Calculated properties

Calculations on CrCl (I4/mmm) with DFT-r2SCAN yield a volume per atom of 20.0 Å³ per atom. Calculations on GaAlNP (Pmc21) (at 3 GPa) with DFT-PBEsol yield a volume per atom of 14.7 Å³ per atom. Experiment gives Pt (Fm-3m) a volume of 15.09 Å³/atom (diffraction). Calculations on face-centered cubic Pt with DFT-PBEsol yield a volume per atom of 15.0 Å³ per atom. In the lab, unstrained GaLi2 (Cmcm) shows a volume of 15.83 Å³/atom (diffraction). With r2SCAN+SOC, we obtain for GaLi₂ (Cmcm) (uniaxial [010] strain of +2%) a volume per atom of 15.4 Å³ per atom. Calculations on Zn₄CuPd₅ (P4/mmm) with DFT-r2SCAN yield a volume per atom of 13.8 Å³ per atom. With r2SCAN+rVV10, we obtain for RbPH₂Cl₈ (P-1) a volume per atom of 22.7 Å³ per atom. With DFT-r2SCAN, we obtain for CuPt₄Sr₂P₃ (P-4m2) a volume per atom of 17.9 Å³ per atom. Experimentally, unstrained AuSn4 (Aea2) has a volume of 24.84 Å³/atom (diffraction). With DFT-PBEsol, we obtain for eta-AuSn4 (Ccce) (-1.5% uniaxial strain along [100]) a volume per atom of 24.8 Å³ per atom. Calculations on PdGeS (Pca2₁) (+0.75% (010) biaxial strain) with DFT-r2SCAN yield a volume per atom of 17.5 Å³ per atom. With rev-vdW-DF2, we obtain for MnCa₂Br₆ (R-3) a volume per atom of 30.2 Å³ per atom. Calculations on AuSrAs (P-6m2) (+2.4% (0001) biaxial strain) with DFT-r2SCAN yield a volume per atom of 25.7 Å³ per atom. Calculations on Pt₄Ce₂Si₂P (Cm) with DFT-r2SCAN yield a volume per atom of 18.8 Å³ per atom. Calculations on GaZr₃N (Cmcm) (uniaxial [001] strain of +2%) with DFT-PBEsol yield a volume per atom of 16.9 Å³ per atom. In the lab, Zr2CS (P63/mmc) shows a volume of 15.12 Å³/atom (diffraction). With DFT-r2SCAN, we obtain for Zr₂CS MAX phase a volume per atom of 15.5 Å³ per atom. Calculations on B6P5N (P-62m) with r2SCAN+rVV10 yield a volume per atom of 16.1 Å³ per atom. Calculations on Ti₃WZr₂ (R-3m) with r2SCAN+rVV10+SOC yield a volume per atom of 18.8 Å³ per atom. With DFT-r2SCAN, we obtain for MoMg₁₅Si₁₆O₄₈ (Cm) a volume per atom of 8.2 Å³ per atom. Calculations on Ga₂CuAu₄Y (P4/mmm) with DFT-PBEsol yield a volume per atom of 17.3 Å³ per atom. Calculations on the random-alloy phase of TiₓSc₁₋ₓAu₄ (x = 0.75) (I4/m) with DFT-r2SCAN yield a volume per atom of 17.1 Å³ per atom. With DFT-r2SCAN, we obtain for PtNiIrAl3 (P4mm) a volume per atom of 13.2 Å³ per atom. With DFT-PBEsol, we obtain for ZrHfGe₂ (Pmc2₁) (periodic 2/2 multilayer) a volume per atom of 18.1 Å³ per atom. With r2SCAN+rVV10, we obtain for Pb₁₅TlSe₁₆ (Im-3m) a volume per atom of 28.8 Å³ per atom. With DFT-r2SCAN, we obtain for GaBaPO (P3m1) a volume per atom of 21.8 Å³ per atom. With DFT-PBEsol, we obtain for Ag₈SbAsP (C2) a volume per atom of 18.4 Å³ per atom.